DFT results

[r²SCAN+U+rVV10] Cl7Mo3Se (Cm, monoclinic): ΔE_hull = 165 meV/atom, mass density = 4.02 g cm⁻³
[r²SCAN+rVV10] BaI6U (Cc, monoclinic): ΔE_hull = 26 meV/atom, E_coh per atom = 3.54 eV atom⁻¹, mass density = 5.03 g cm⁻³, formation energy with SOC = -1.406 eV atom⁻¹
[DFT (r2SCAN)] PtSSi (Pbca, orthorhombic): ΔE_hull = 5 meV/atom, E_coh per atom = 5.26 eV atom⁻¹, mass density = 8.50 g cm⁻³, formation energy with SOC = -0.810 eV atom⁻¹
[r²SCAN+U+rVV10] CoAsO4 (C2/m): ΔE_hull = 87 meV/atom, mass density = 5.36 g cm⁻³
[r²SCAN+rVV10] GaTeI (P21/c): ΔE_hull = 0.0 meV/atom, E_coh per atom = 2.82 eV atom⁻¹, mass density = 5.12 g cm⁻³, formation energy with SOC = -0.480 eV atom⁻¹; vs experiment: GaTeI (phase not stated): density 4.75 g/cm³
[DFT (r2SCAN)] Ba3P14 (P21/c, monoclinic): ΔE_hull = 0.0 meV/atom, E_coh per atom = 3.78 eV atom⁻¹, mass density = 3.18 g cm⁻³
[DFT (r2SCAN)] O12Se2TlV3 (P63, hexagonal): ΔE_hull = 0.0 meV/atom, E_coh per atom = 4.89 eV atom⁻¹, mass density = 4.64 g cm⁻³, formation energy with SOC = -1.808 eV atom⁻¹
[DFT (r2SCAN)] KP2S7Y (P21/c, monoclinic): ΔE_hull = 0.0 meV/atom, E_coh per atom = 4.01 eV atom⁻¹, mass density = 2.57 g cm⁻³
[r²SCAN+rVV10] F6HfIn2 (C2/m, monoclinic): ΔE_hull = 63 meV/atom, E_coh per atom = 4.99 eV atom⁻¹, mass density = 5.33 g cm⁻³, formation energy with SOC = -3.064 eV atom⁻¹
[DFT (r2SCAN)] CoIrO6Sr3 (R-3c, rhombohedral): ΔE_hull = 8 meV/atom, E_coh per atom = 5.31 eV atom⁻¹, mass density = 6.87 g cm⁻³, formation energy with SOC = -2.203 eV atom⁻¹
[r²SCAN+rVV10] C19H20Ru (P-1, triclinic): ΔE_hull = 161 meV/atom, E_coh per atom = 5.00 eV atom⁻¹, mass density = 1.72 g cm⁻³
[r²SCAN+rVV10] C12H21F2NO3S (P21, monoclinic): ΔE_hull = 205 meV/atom, E_coh per atom = 4.35 eV atom⁻¹, mass density = 1.39 g cm⁻³
[r²SCAN+U] BaCoF6Mg (C2/c, monoclinic): ΔE_hull = 30 meV/atom, mass density = 4.04 g cm⁻³
[r²SCAN+U] AgF4Fe (Cmcm, orthorhombic): ΔE_hull = 11 meV/atom, mass density = 4.83 g cm⁻³
[r²SCAN+U] HMnO10P3Rb (C2/c, monoclinic): ΔE_hull = 0.0 meV/atom, mass density = 2.97 g cm⁻³
[DFT (r2SCAN)] C6CoCs2LiN6 (Fm-3m, cubic): ΔE_hull = 49 meV/atom, E_coh per atom = 5.39 eV atom⁻¹, mass density = 2.83 g cm⁻³
[r²SCAN+U+rVV10] Ni(NO3)2·2H2O (P21/c, monoclinic): ΔE_hull = 0.0 meV/atom, mass density = 2.68 g cm⁻³
[DFT (r2SCAN)] GdFe2B2 (I4/mmm) (remark: One compound that might be among its lowest competing phases, Gd2Fe7B7 (from the Materials Project, space group Pccn, with 128 atoms in its primitive cell), went uncalculated, so the energy above the hull may be too low): ΔE_hull = 48 meV/atom
[r²SCAN+U] O6SbSnV (P42nm, tetragonal): ΔE_hull = 0.0 meV/atom, mass density = 6.28 g cm⁻³, formation energy with SOC = -2.044 eV atom⁻¹
[DFT (r2SCAN)] GaAlTeO6 (P42nm): ΔE_hull = 3 meV/atom, E_coh per atom = 4.88 eV atom⁻¹, mass density = 5.92 g cm⁻³, formation energy with SOC = -2.016 eV atom⁻¹
[r²SCAN+U] MnO8P2Zn2 (P-1, triclinic): ΔE_hull = 20 meV/atom, mass density = 4.20 g cm⁻³
[r²SCAN+U] Ti2O3 (C2/m): ΔE_hull = 57 meV/atom, mass density = 4.86 g cm⁻³; vs experiment: Ti2O3 (R-3c): density 4.53 g/cm³ (298 K)
[DFT (r2SCAN)] TbErCu2O4 (P-3m1) (remark: 4f levels left out): ΔE_hull = 28 meV/atom, mass density = 7.07 g cm⁻³
[r²SCAN+rVV10] Ca3HgI8 (R-3m): ΔE_hull = 23 meV/atom, E_coh per atom = 3.03 eV atom⁻¹, mass density = 4.69 g cm⁻³, formation energy with SOC = -1.430 eV atom⁻¹
[r²SCAN+rVV10] Np2PuS6Tl3 (C2/m, monoclinic): ΔE_hull = 0.0 meV/atom, E_coh per atom = 4.76 eV atom⁻¹, mass density = 7.81 g cm⁻³, formation energy with SOC = -1.426 eV atom⁻¹
[r²SCAN+U] BaFe4Mn2O11 (Cc, monoclinic): ΔE_hull = 0.0 meV/atom, mass density = 5.47 g cm⁻³
[r²SCAN+rVV10] AsBa2ClS3 (Pnma, orthorhombic): ΔE_hull = 0.0 meV/atom, E_coh per atom = 4.44 eV atom⁻¹, mass density = 4.11 g cm⁻³
[DFT (r2SCAN)] Rb3(B12H12)I (R-3m): ΔE_hull = 2 meV/atom, E_coh per atom = 4.29 eV atom⁻¹, mass density = 2.43 g cm⁻³, formation energy with SOC = -0.507 eV atom⁻¹
[DFT (r2SCAN)] Pd2In2O7 (Fd-3m): ΔE_hull = 0.0 meV/atom, E_coh per atom = 4.17 eV atom⁻¹, mass density = 7.49 g cm⁻³
[r²SCAN+U] Ba2Cl2Cu3O4 (I4/mmm, tetragonal): ΔE_hull = 0.0 meV/atom, mass density = 4.68 g cm⁻³
[r²SCAN+U] B3CuLi3O7 (P-1, triclinic): ΔE_hull = 24 meV/atom, mass density = 2.82 g cm⁻³
[DFT (r2SCAN)] AgF6PdSr (P-31c, trigonal): ΔE_hull = 98 meV/atom, E_coh per atom = 3.83 eV atom⁻¹, mass density = 5.13 g cm⁻³